Benchmark for Fe2SiO4 (Pnma)

Lattice thermal conductivity at 300 K: lab: 3 W/(m K) (thermal conductivity, fayalite, 293 K); 3.16 W/(m K) (thermal conductivity, fayalite, 293 K) | calculated: r2SCAN+U 4 W/(m K)
Mean speed of sound: lab: 3.786 km/s (measured elastic constants) | calculated: r2SCAN+U 3.64 km/s
Debye temperature: lab: 700 K (olivine, calorimetric, approximate value); 512 K (α, 298 K, from elastic constants) | calculated: r2SCAN+U 487 K
Poisson's ratio: lab: 0.332 (295 K, Voigt-Reuss-Hill average of measured elastic constants); 0.336 (300 K, isotropic, derived from measured elastic moduli) | calculated: r2SCAN+U 0.35; HSEsol 0.341; r2SCAN0 0.339; PBE0 0.351; LDA 0.335; r2SCAN+D4 0.346; HSE 0.352; r2SCAN+rVV10 0.348; r2SCANh 0.346; r²SCAN 0.348; PBE+U 0.377; MS2 0.283
Density: lab: 4.4 g/cm³ (300 K); 4.3 g/cm³ (fayalite, orthorhombic) | calculated: r2SCANh 4.46 g/cm³; r2SCAN+rVV10 4.5 g/cm³; r²SCAN 4.46 g/cm³; HSE 4.4 g/cm³; r2SCAN+U 4.37 g/cm³
Transverse speed of sound: lab: 3.4 km/s (298 K); 3.49 km/s (fayalite, 298 K, Voigt-Reuss-Hill average); 3.42 km/s (olivine structure, polycrystal, bulk density 4.287 g/cm3) | calculated: r2SCAN+U 3.24 km/s
Curie-Weiss temperature: lab: -37 K (fayalite) | calculated: r2SCAN+U -62 K
Shear modulus: lab: 50.9 GPa (ultrasonic resonance); 50 GPa (fayalite); 50.8 GPa (fayalite, single crystal, 300 K, Hashin-Shtrikman average of single-crystal moduli, resonance) | calculated: r2SCAN0 53.6 GPa; HSE 44.7 GPa; PBE+U 31.9 GPa; r2SCANh 49.5 GPa; MS2 94.7 GPa; r2SCAN+rVV10 49.1 GPa; HSEsol 52.8 GPa; r²SCAN 47.4 GPa; PBE0 45.3 GPa; r2SCAN+U 46 GPa; r2SCAN+D4 49.5 GPa; LDA 57.6 GPa
Bulk modulus: lab: 128 GPa (fayalite, adiabatic); 132 GPa (olivine, single crystal, 300 K, isothermal, K' fixed at 4, to 14.0 GPa, natural sample with minor Mn and Mg, high-pressure X-ray diffraction) | calculated: PBE+U 119 GPa; LDA 156 GPa; LDA, Reuss's bound, as under hydrostatic pressure 145 GPa; MS2 187 GPa; HSE 136 GPa; r2SCAN0 148 GPa; r2SCAN+U 138 GPa; r2SCANh 144 GPa; r²SCAN 140 GPa; HSEsol 148 GPa; r2SCAN+D4 144 GPa; PBE0 137 GPa; r2SCAN+rVV10 145 GPa
Static dielectric constant: lab: 8.58 (along b, two-terminal capacitance at 1 MHz); 8.92 (along a, two-terminal capacitance at 1 MHz) | calculated: r2SCAN+U and HSE06 8.75